Calculated properties

cubic Ca2PdH6 [#225] was studied in DFT-r2SCAN, where its total magnetic moment per atom equals 0.00 μB per atom. Within DFT-r2SCAN, tetragonal HfNbWMo3 [#99] is found to have a cell volume per atom of 16.9 Å³/atom. Within PET-MAD-S 1.6 (machine-learned potential), tetragonal GaB2P3 [#119] is found to have a wavenumber of the lowest-lying optical phonon at the Brillouin zone centre (negative if imaginary) of 159.3 cm-1, a κ_l,avg (300 K) of 92.66 W m-1 K-1, a lattice thermal conductivity perpendicular to the c axis at room temperature of 111.7 W m-1 K-1 and a lattice thermal conductivity (κ_xx + κ_yy + κ_zz)/3 at room temperature with one isotope per element of 99.78 W m-1 K-1. Within r2SCAN+rVV10, monoclinic ordered KSn0.5Ge0.5H3 [#11] is found to have a maximum n⁷p²/(ρv) for Brillouin scattering of 2024 10⁻⁹ m² s/kg, a pressure coefficient of the mean refractive index of 68.93 10⁻³ per GPa, a maximum stress-optic coefficient of 36.4 per TPa and a highest AO figure of merit for longitudinal acoustic waves of 129.94 10⁻¹⁵ s³/kg. Within HSE06@PBE, cesium silver bismuth chloride double perovskite [#225] (at 2 GPa) is found to have a theoretical E_g of 2.64 eV. Experiment gives Cs2AgBiCl6 (cubic double perovskite, Fm-3m) at ambient pressure a band gap of 2.77 eV (powder, optical absorption). Within DFT-PBEsol, Na7CdBC57 [P1] (wavelength: 633, thickness: 10) is found to have a polarization contrast in reflectance at 633 nm of 60 points and an a* − b* of 52. SnICl [P63mc] was studied in DFT-HSE06, where its theoretical E_g equals 2.82 eV. Within DFT-PBEsol, tetragonal TiNbCP [#123] is found to have a crystal density of 5.896 g/cc, a mean nearest-neighbour distance of 2.329 angstrom, an a-axis lattice constant of 3.293 angstrom, a c-axis length of 4.773 angstrom and an average distance from the P site to its 6 nearest neighbors of 2.348 angstrom.